Computed values

Q: What does r2SCAN+rVV10 give for BiCdInBr6 (P-31c)?
A: The ΔE_hull is 66 meV atom⁻¹, the energy of cohesion is 2.56 eV per atom, the D_calc is 4.85 g/cm^3 and the E_form (SOC) is -0.807 eV per atom.

Task: estimate the r2SCAN result for Ir2Si (Pnma).
Answer: lowest antisite pair formation energy 2.53 eV

Q: What does r2SCAN+rVV10 give for amorphous SiC0.562 (ρ = 2.368 g/cm³) (remark: a learned potential made the glass)?
A: The harmonic c_V at 500 K is 0.944 kJ/(kg K) and the harmonic c_V at 600 K is 0.991 kJ/(kg K).

Task: estimate the r2SCAN result for IrAgGa4 (Cmmm).
Answer: absorption cross section per unit volume of a small sphere in water from 400 to 700 nm 15 μm²/μm³ and absorption cross section per unit volume of a small sphere in water from 700 to 1350 nm 5.8 μm²/μm³

Task: estimate the r2SCAN+rVV10 with independent particles and HSE06's gap, where absorption reaches 1 per μm result for Sr2SnSe5 (P21212) (on the r2SCAN+rVV10 structure) (remark: by direct transitions alone, 0.22 eV above the indirect gap).
Answer: calculated optical energy gap 1.97 eV

Task: estimate the r2SCAN result for 99Ru Mössbauer spectroscopy of Ru2NbSn (I4/mmm).
Answer: isomer shift at Ru nuclei with respect to a metallic Ru absorber -0.44 mm/s, Ru quadrupole coupling constant 0.12 mm/s, principal EFG component V_zz at the Ru site 1.51 ×10²¹ V/m² and asymmetry parameter of the electric field gradient at Ru 0.00

Q: What does r2SCAN give for Rb2KRuF6 (C2/m)?
A: The hole mass 13° off the bc-plane normal is 34 m₀.

Task: estimate the r2SCAN+DMFT at 600 K with a fixed double counting result for Co6PtAl (R-3m) (double counting: fixed, bands: r2scan, kelvin: 600).
Answer: magnetic-ion PDOS normalized to the total DOS at the poorer DMFT gap edge (0 when the gap is absent or determined by a wide band) 0.00 %

Q: What does r2SCAN+rVV10 give for C8H4O6U (C2/c)?
A: The ΔE_hull is 166 meV atom⁻¹, the energy of cohesion is 5.94 eV per atom, the D_calc is 3.34 g/cm^3 and the E_form (SOC) is -0.988 eV per atom.

Task: estimate the PBEsol result for AlNiP (P4/nmm).
Answer: volume per atom 13.0 A^3/atom

Task: estimate the HISS result for TiGaSi (Cmcm) (+2.4% biaxial strain in the (001) plane, other dimensions held).
Answer: electronic DOS in a window of about ±0.2 eV centered on the Fermi energy 0.310 states/eV per atom, total energy per atom referenced to zero strain 15.64 meV atom⁻¹ and average in-plane normal stress (+ tensile, − compressive) 6.832 GPa

Q: What does r2SCAN give for Sr2PbO4-type cadmium orthostannate?
A: The D_calc is 7.62 g/cm^3, the energy relative to the most stable decomposition products is -16 meV atom⁻¹ and the energy of cohesion is 3.94 eV per atom.

Q: What does HSE06 + SOC give for holes in Sc2(SeO3)3 (P63/m) (remark: The holes are so heavy that they may hop rather than move in bands, which the calculation assumes)?
A: The Seebeck coefficient at 600 K and a carrier concentration of 1e+18 cm⁻³ is 806 μV K⁻¹, the Seebeck coefficient at 600 K and a carrier concentration of 1e+19 cm⁻³ is 607 μV K⁻¹, the Seebeck coefficient at 600 K and a carrier concentration of 1e+20 cm⁻³ is 409 μV K⁻¹ and the Seebeck coefficient at 600 K and a carrier concentration of 1e+21 cm⁻³ is 207 μV K⁻¹.

Task: estimate the r2SCAN result for Nd2Ni2Al (Immm) (remark: metallic, and in good metals electrons carry most of the heat).
Answer: bulk/shear modulus ratio 2.93, v_l 4.14 km s⁻¹, speed of sound (transverse waves) 2.00 km s⁻¹, mean sound speed 2.25 km s⁻¹, Debye temp. 247 K and minimum lattice contribution to the thermal conductivity 0.62 W/(m K)

Task: estimate the r2SCAN+rVV10 result for TiSi2 (010) [Fddd]/tetragonal Nd2O2Te (102) (remark: this method failed a lab check: work of separation).
Answer: work of interfacial separation 1.07 J/m²

Task: estimate the rVV10 result for C4H10Br2CuN10 (P-1) (at 2 GPa) (remark: without LO-TO splitting).
Answer: highest phonon wavenumber at q = 0 (without LO–TO splitting) 3344 1/cm

Q: What does PBEsol give for Pb2SnTa4O13 (Cm)?
A: The net spin moment is 0.00 Bohr magnetons per atom.

Q: What does r2SCAN+rVV10 give for C10H11Cl4CuN3 (P-1)?
A: The ΔE_hull is 213 meV atom⁻¹, the energy of cohesion is 4.61 eV per atom and the D_calc is 1.88 g/cm^3.

Task: estimate the r2SCAN result for Na5TcO4F2 (Amm2).
Answer: net spin moment 0.00 Bohr magnetons per atom

Task: estimate the r2SCAN result for CrCo7 (P-6m2) (remark: doubtful).
Answer: electronic DOS in a window of about ±0.4 eV centered on the Fermi energy 0.787 states/eV per atom, spin polarization near E_F -62.72 % and maximum local spin moment 2.987 μ_B

Experimentally, As4S3 (Pnma) has a = 11.21, b = 9.9, c = 6.58 Å (diffraction, on the paper's own axes).
Task: estimate the AM05 result for dimorphite (As4S3) (Pnma) (remark: it relaxed far from the starting structure).
Answer: lattice parameter a 9.991 Å, unit cell dimension b 12.570 Å and c-axis length 14.498 Å

Task: estimate the r2SCAN + SOC result for Cs3CdGe2Br9 (P-3m1).
Answer: valence-band spin splitting Δ_v 0.00 meV, α (VB spin splitting) 0.00 eV Å, energy separation of the spin-split conduction bands 0.00 meV and linear spin-splitting coefficient of the conduction band 0.00 eV Å

Q: What does r2SCAN+rVV10 give for Y6PtAs2Te3 (C2/m)?
A: The ε_2^inter(3 eV) is 8.8 and the ε_2^inter(5 eV) is 10.

Task: estimate the r2SCAN result for Y6CoZn5 (Immm).
Answer: average net Bader charge per Y atom 1.46 e, average net Bader charge per Co atom -1.66 e and average net Bader charge per Zn atom -1.42 e

Task: estimate the r2SCAN result for V11CrB8 (P2/m).
Answer: stiffness coefficient c11 599 GPa, stiffness coefficient c12 138 GPa, stiffness coefficient c13 109 GPa, stiffness coefficient c22 510 GPa, stiffness coefficient c23 139 GPa and stiffness coefficient c33 599 GPa

Q: What does r2SCAN+U give for NaCrF6 (Pnma)?
A: The F a-axis RMS displacement at 298 K is 0.175 Å, the √⟨u_b²⟩ of F at 298 K is 0.180 Å and the square root of the c-axis mean-square displacement (MSD) of F at 298 K is 0.170 Å.

Task: estimate the r2SCAN+rVV10 result for CdBeTe2 (Pmc21).
Answer: splitting of the top two valence bands 0.25 eV

Q: What does r2SCAN give for Y3PtZn3Ge2 (P-62m)?
A: The product of resistivity and electron mean free path along the least favourable axis is 32.5 ×10⁻¹⁶ Ω m².

Q: What does OFR2 give for Sc2Pt2Al (Immm)?
A: The electronic DOS in a window of about ±0.2 eV centered on the Fermi energy is 0.641 states/eV per atom.

Task: estimate the r2SCAN result for UOs2 (Fd-3m).
Answer: reflectivity at 450 nm 59 %, reflectivity at 550 nm 61 %, reflectivity at 633 nm 64 % and reflectivity at 650 nm 65 %

As measured, NbO2 (I41/a) has a volume of 11.71 Å³/atom (diffraction).
Q: What does rev-vdW-DF2 give for NbO2 (niobium dioxide) (P63/mmc)?
A: The volume per atom is 12.4 A^3/atom.

Q: What does r2SCAN+rVV10 give for Cu2InGeTe4 (I-42m)?
A: The unscreened Drude plasma frequency ħω_p is 2.04 eV, the lowest of the three principal unscreened plasma energies is 1.41 eV, the position of the lowest plasmon resonance is 0.58 eV, the interband absorption onset energy is 0.62 eV, the transparency window width above the plasmon energy is 0.04 eV and the solar absorptance of an opaque sample is 66 %.